Calculations on Ca2BN2F [Pnma, orthorhombic] with r2SCAN meta-GGA yield an elastic constant (C11) of 126 GPa, an elastic constant (C12) of 54.7 GPa, an elastic constant (C13) of 80.3 GPa, an elastic constant (C22) of 144 GPa, an elastic constant (C23) of 42.9 GPa and an elastic constant (C33) of 134 GPa.
Calculations on Vac_N in BaSiN2 [Cmce, orthorhombic] (site 8f at 0 0.1 0.42) with HSE06 hybrid DFT yield a transition level above valence band (0/-1) of 3.08 eV and a transition level below conduction band (0/-1) of 1.04 eV.
With r2SCAN meta-GGA, we obtain for Ta12CoRh3 [Fm-3] a density of states within about 0.4 eV of the Fermi level of 0.626 states/eV per atom.
Calculations on orthorhombic CuSbS2(100) covered by rhombohedral GeSb2Te4(0001) with r²SCAN+rVV10 yield a work of separation of 0.264 J/m², a shortest distance across of 3.32 Å and an interface dipole of -0.496 eV.
With GFN1-xTB (tight binding), we obtain for NiSi2 [Fm-3m] (-0.75% biaxial strain in the (110) plane) a lowest optical phonon at the zone centre (negative if imaginary) of 170.9 cm⁻¹.
With r²SCAN-L, we obtain for HfTi5N6 [P-6m2, hexagonal] a formation energy of -1.76 eV/atom.
Calculations on N on O's site in BiMg2O2(PO4) [Pnma] (site 4c at 0.26 0.25 0.31, in the growth that favours it most) with r²SCAN with HSE06 band edges yield a formation energy with Fermi level at valence band top (charge +1) of 2.63 eV, a formation energy with Fermi level at valence band top (charge 0) of 3.66 eV and a formation energy with Fermi level at valence band top (charge -1) of 5.97 eV.
With r²SCAN+U+rVV10, we obtain for CuNi2(SeO3)2Cl2 [C2/m, monoclinic] a hole mass (along b) of 0.96 m_e and a hole mass (along c) of 3.9 m_e.
With r²SCAN with HSE06 band edges, we obtain for W on Si's site in zinc-blende GeSi [F-43m] (in the growth that favours it most) (remark: further charges may be stable) a formation energy with Fermi level at valence band top (charge -1) of 5.59 eV and a formation energy with Fermi level at valence band top (charge -2) of 7.03 eV.
With r2SCAN meta-GGA, we obtain for V3Mo3Al2 [R32] a quadrupole coupling size (Mo) of 8.48 MHz, a highest NQR line (Mo) of 2.54 MHz, a field gradient Vzz (Al) of 0.19 ×10²¹ V/m², a field gradient's asymmetry (Al) of 0.00, a quadrupole coupling size (Al) of 0.682 MHz and a highest NQR line (Al) of 0.205 MHz.
Calculations on Ba3GeO [Pm-3m, cubic] with DFT (PBEsol) (remark: without LO-TO splitting) yield a highest zone-center phonon of 203 cm-1.
Calculations on a chalcopyrite CuAlTe2(001)/cubic InAs(100) junction, fit 2 with HSE06 hybrid DFT (remark: not checked against measurements) yield a valence offset (film less substrate) of 0.40 eV and a conduction offset (film less substrate) of 2.22 eV.
With r²SCAN + spin-orbit coupling, we obtain for hole-type charge carriers in BaSrAg2P2 [P-3m1, trigonal] (remark: The undoped crystal's own electrons and holes change the coefficient by 10 μV/K or more up to 10¹⁹ per cm³ at 600 K and up to 10¹⁹ at 900 K, and the second set's often at heavier doping and lower temperature too. Those values hang on the gap, and on giving electrons and holes the same relaxation time. r2SCAN usually makes a gap too narrow. HSE06 gives these bands a gap of 0.72 eV) a Seebeck coefficient at 600 K (doping 1e+18 per cm³) of 250 μV/K, a Seebeck coefficient at 600 K (doping 1e+19 per cm³) of 272 μV/K and a Seebeck coefficient at 600 K (doping 1e+20 per cm³) of 116 μV/K.
Calculations on La5AgAu4 [P4/mmm] with r2SCAN meta-GGA yield a states at Fermi level with spin-orbit coupling of 0.75 per eV per atom.
With r2SCAN meta-GGA, we obtain for Y3Ni2In3 [P-62m, hexagonal] an interband ε2 (3 eV) of 12 and an interband ε2 (5 eV) of 6.5.
With HSE06 + spin-orbit coupling, we obtain for the Al0.75Ga0.25P0.75Sb0.25/GaAs heterojunction on a (001) GaAs substrate a hole barrier from the first layer into the second of -0.247 eV, a computed first layer's gap of 1.529 eV and a computed second layer's gap of 1.304 eV.
Calculations on LaRh2GeBi [P4/nmm, tetragonal] with r2SCAN meta-GGA yield a states at the Fermi level per eV per atom of its element (La 5d) of 0.63, a states at the Fermi level per eV per atom of its element (La 4f) of 0.067, a states at the Fermi level per eV per atom of its element (Rh 4d) of 0.57, a states at the Fermi level per eV per atom of its element (Ge 4s) of 0.018, a states at the Fermi level per eV per atom of its element (Ge 4p) of 0.31 and a states at the Fermi level per eV per atom of its element (Bi 6s) of 0.012.
Calculations on SrCo2O4 [P21/m, monoclinic] (at 600 K) with r²SCAN+U yield a lattice thermal conductivity within one 100 nm grain (a) of 12 W/(m K), a lattice thermal conductivity within one 100 nm grain (b) of 7.7 W/(m K) and a lattice thermal conductivity within one 100 nm grain (c) of 3.4 W/(m K).
Calculations on BaCdAsF [P4/nmm, tetragonal] (-0.75% uniaxial strain along [001]) with DFT (PBEsol) (remark: without LO-TO splitting) yield a highest zone-center phonon of 253 cm-1.
With r2SCAN meta-GGA, we obtain for Cu5Al [Cmmm, orthorhombic] a permittivity at 633 nm (ε1) of -13 and a permittivity at 633 nm (ε2) of 3.6.
With r²SCAN + spin-orbit coupling, we obtain for electrons in the conduction band of Cu2HgGeTeS3 [Cm, monoclinic] (remark: The undoped crystal's own electrons and holes change the coefficient by 10 μV/K or more up to 10¹⁹ per cm³ at 600 K and up to 10¹⁹ at 900 K, and the second set's often at heavier doping and lower temperature too. Those values hang on the gap, and on giving electrons and holes the same relaxation time. r2SCAN usually makes a gap too narrow. HSE06 gives these bands a gap of 0.80 eV) a Seebeck coefficient at 600 K (doping 1e+18 per cm³) of -151 μV/K, a Seebeck coefficient at 600 K (doping 1e+19 per cm³) of -175 μV/K and a Seebeck coefficient at 600 K (doping 1e+20 per cm³) of -90 μV/K.
With HSE06 + spin-orbit coupling, we obtain for electrons in the conduction band of Na3Sn2ClF6 [R-3c, rhombohedral] a Seebeck coefficient at 600 K (doping 1e+18 per cm³) of -651 μV/K, a Seebeck coefficient at 600 K (doping 1e+19 per cm³) of -453 μV/K, a Seebeck coefficient at 600 K (doping 1e+20 per cm³) of -255 μV/K and a Seebeck coefficient at 600 K (doping 1e+21 per cm³) of -82 μV/K.
Calculations on Ca2IrGa6 [C2/m] with r2SCAN meta-GGA yield a states at Fermi level with spin-orbit coupling of 0.26 per eV per atom.
Calculations on NaCaPuBr6 [P-31c, trigonal] with r²SCAN+U yield a magnetisation of 0.19 T.
With r2SCAN meta-GGA, we obtain for CaCo2B2N [I4/mmm, tetragonal] an interband ε2 (3 eV) of 14 and an interband ε2 (5 eV) of 4.7.
With r²SCAN+rVV10, we obtain for C7H7ClO2S [P21/c] a mean Bader charge (C) of 0.23 e, a mean Bader charge (H) of 0.10 e, a mean Bader charge (O) of -1.15 e, a mean Bader charge (S) of 0.28 e and a mean Bader charge (Cl) of -0.31 e.
With PET-OMat-S (machine-learned potential), we obtain for UNiP2 [P4/nmm, tetragonal] a shear modulus (Hill average) of 74.22 GPa, a Young's modulus (Hill average) of 188.1 GPa, an elastic constant C11 of 231.8 GPa, an elastic constant C12 of 80.76 GPa, an elastic constant C13 of 96.65 GPa and an elastic constant C33 of 201.9 GPa.
Calculations on the (010) AgAu3Zn2 surface [Cmmm, orthorhombic] (terminated by Au over Zn) with r2SCAN meta-GGA yield a tensile surface stress averaged over directions of 3.3 N/m.
With r²SCAN+rVV10 shifted to the HSE06 gap, we obtain for ZnInAlTe4 [I-4, tetragonal] a refractive index at long wavelengths of 2.84, an electronic permittivity of 8.09, a refractive index at 589 nm of 3.29, a birefringence at long wavelengths of 0.067, a birefringence at 589 nm of 0.165 and an onset of direct absorption at 1 per μm of 2.21 eV.
Experimentally, unstrained P (black phosphorus (orthorhombic), Cmce) has a band gap of 0.33 eV (4.4 K, scanning tunneling spectroscopy). Calculations on A7 P (-0.5% uniaxial strain along [1-100]) with rev-vdW-DF2 yield a computed band gap of 0.00 eV.
With DFT-LDA, we obtain for K2SrCd2Te4 [C2/m] (-2.4% biaxial strain in the (010) plane) a computed smallest direct gap of 1.019 eV.
With r2SCAN meta-GGA, we obtain for Mg2Ir5SnB2 [P4/mbm, tetragonal] a mean Bader charge (Mg) of 1.67 e, a mean Bader charge (Ir) of -0.90 e, a mean Bader charge (Sn) of 0.87 e and a mean Bader charge (B) of 0.16 e.